First-principles data

## AlPt3 in Fm-3m, constrained to the Cu3Al lattice
EAM (force field) results
lowest optical phonon at the zone centre (negative if imaginary): 122.4 cm⁻¹

## NaCa2AlS4 in I-42m
vdW-DF3-opt2 results
lowest optical phonon at the zone centre (negative if imaginary): 85.08 cm⁻¹

## As6Ga3In4Sb in R3m
SevenNet-l3i5 (machine-learned potential) results
lowest optical phonon at the zone centre (negative if imaginary): 24.55 cm⁻¹

## ZrTe2S6 in C2/m
PET-OMat-S+D3(BJ) (machine-learned potential) results
lowest optical phonon at the zone centre (negative if imaginary): 44.87 cm⁻¹

## A15 AuNb3, (111) biaxial strain, ε∥ = +3%, ε⊥ = 0
HISS results
lowest optical phonon at the zone centre (negative if imaginary): 65.49 cm⁻¹

## GaNi5Si in P4/mmm
SevenNet-l3i5 (machine-learned potential) results
lowest optical phonon at the zone centre (negative if imaginary): 125.4 cm⁻¹

## InN4Sc3 in I4/mmm
DFT (PBEsol) results
lowest optical phonon at the zone centre (negative if imaginary): 169.2 cm⁻¹
mean lattice thermal conductivity at 300 K: 16.36 W/(m K)
lattice thermal conductivity across the c axis at 300 K: 17.21 W/(m K)
lattice thermal conductivity along the c axis at 300 K: 14.67 W/(m K)
mean lattice thermal conductivity at 300 K with a single isotope of each element: 16.37 W/(m K)

## V8N in Fm-3m
hybrid DFT (HSE06) results
lowest optical phonon at the zone centre (negative if imaginary): -134.9 cm⁻¹

## ScHgZnAl in F-43m, on the lattice of ScAgZnAl
hybrid DFT (HSE06) results
lowest optical phonon at the zone centre (negative if imaginary): 121.0 cm⁻¹

## AuRh3 in Pm-3m, constrained to the Pt3Au lattice
MACE-MPA-0 (machine-learned potential) results
lowest optical phonon at the zone centre (negative if imaginary): 89.01 cm⁻¹

## CoMnTe in F-43m, uniaxial strain ∥ [111]: -3%
DFT (PBEsol) results
lowest optical phonon at the zone centre (negative if imaginary): 187.8 cm⁻¹

## Ba3Mg2Zn in P4/mmm
PET-OMAD-S (machine-learned potential) results
lowest optical phonon at the zone centre (negative if imaginary): 45.90 cm⁻¹

## 4H-zinc(II) sulfide in P6_3mc, uniaxial strain ∥ [0001]: +0.8%
DFT (PBEsol) results
lowest optical phonon at the zone centre (negative if imaginary): 49.08 cm⁻¹
mean lattice thermal conductivity at 300 K: 34.22 W/(m K)
lattice thermal conductivity across the c axis at 300 K: 34.56 W/(m K)
lattice thermal conductivity along the c axis at 300 K: 33.53 W/(m K)
mean lattice thermal conductivity at 300 K with a single isotope of each element: 38.39 W/(m K)
experiment: unstrained ZnS (F-43m): thermal conductivity = 27 W/(m K) (300 K); unstrained ZnS (phase not stated): thermal conductivity = 27 W/(m K) (grade ZnS(m)); unstrained ZnS (wurtzite, P63mc): thermal conductivity = 27 W/(m K) (in the basal plane)

## barium zincate in P3_121, uniaxial strain ∥ [1-100]: -2%
PET-MAD-S 1.6 (machine-learned potential) results
lowest optical phonon at the zone centre (negative if imaginary): 74.87 cm⁻¹

## CdPbSeTe in P3m1
r²SCAN+D3(BJ) results
lowest optical phonon at the zone centre (negative if imaginary): 13.35 cm⁻¹

## GdCuMnGe2 in I-4m2, -2.4% biaxial strain in the (100) plane
DFT (PBEsol) results
lowest optical phonon at the zone centre (negative if imaginary): 104.0 cm⁻¹

## Ba4BiITe2 in I4/mmm
DFT (PBEsol) results
lowest optical phonon at the zone centre (negative if imaginary): 37.05 cm⁻¹

## CdSb2 in I4_122, biaxial ε∥ = -0.75%, (110) plane
MACE-MPA-0 (machine-learned potential) results
lowest optical phonon at the zone centre (negative if imaginary): 28.49 cm⁻¹

## AuLi2NaO in P4/mmm
SevenNet-l3i5+D3(BJ) (machine-learned potential) results
lowest optical phonon at the zone centre (negative if imaginary): 71.38 cm⁻¹

## LaMo5 in P4/mmm
BEEF-vdW results
lowest optical phonon at the zone centre (negative if imaginary): 70.11 cm⁻¹

## SSnY2 in R-3m, constrained to the Y2GeS lattice
DFT (r2SCAN) results
lowest optical phonon at the zone centre (negative if imaginary): 141.4 cm⁻¹

## Mg4ZnSe5 in R3m
hybrid DFT (HSE06) results
lowest optical phonon at the zone centre (negative if imaginary): 34.30 cm⁻¹

## O6Pb3Sn in R-3
DFT (PBEsol) results
lowest optical phonon at the zone centre (negative if imaginary): 69.34 cm⁻¹
mean electronic relative permittivity: 7.594
long-wavelength refractive index (mean over directions): 2.756

## AsBi4Ga4In in R3m
DFT (PBEsol) results
lowest optical phonon at the zone centre (negative if imaginary): 19.62 cm⁻¹